Computed values

At the r2SCAN+rVV10 level, VSe2 (space group R-3m) shows a slope of ln(magnetic moment) vs. ln(volume) of 0.50 and a bulk modulus of 32.7 GPa. Measurements on VSe2 (1T trigonal, P-3m1) find a bulk modulus of 46.5 GPa (300 K, high-pressure powder x-ray diffraction).

According to r²SCAN, Mn2AuS4 (space group Fd-3m) has a slope of ln(magnetic moment) vs. ln(volume) of 0.84 and a bulk modulus of 86.3 GPa.

According to r2SCAN+U, Bi2NiSbO8 (space group Cmmm) has a slope of ln(magnetic moment) vs. ln(volume) of 0.01 and a bulk modulus of 161 GPa.

At the r²SCAN level, CuMnHfSe4 (space group Imma) shows a slope of ln(magnetic moment) vs. ln(volume) of 0.53 and a bulk modulus of 69.7 GPa.

At the r²SCAN level, tau-boride Ti3Co20B6 shows a slope of ln(magnetic moment) vs. ln(volume) of 1.44 and a bulk modulus of 235 GPa.

At the r²SCAN level, Y7Co2S2 (space group Imm2) shows a slope of ln(magnetic moment) vs. ln(volume) of 1.58.

According to r2SCAN+U, CoCr3(PO4)6 (space group P1) has a slope of ln(magnetic moment) vs. ln(volume) of 0.77 and a bulk modulus of 59.8 GPa.

At the r2SCAN+U level, Sr4V3O10 (space group Immm) shows a slope of ln(magnetic moment) vs. ln(volume) of 0.74 and a bulk modulus of 156 GPa.

At the r²SCAN level, Ti3Te (space group Pm-3m) shows a slope of ln(magnetic moment) vs. ln(volume) of 5.71 and a bulk modulus of 113 GPa.

At the r²SCAN level, antiperovskite Ti3TlN shows a slope of ln(magnetic moment) vs. ln(volume) of 3.09 and a bulk modulus of 150 GPa.

According to r²SCAN, CrNbN (space group P4/nmm) has a slope of ln(magnetic moment) vs. ln(volume) of 5.73 and a bulk modulus of 224 GPa.

According to r²SCAN, FeNi2 (space group C2/m) has a slope of ln(magnetic moment) vs. ln(volume) of 0.50 and a bulk modulus of 201 GPa.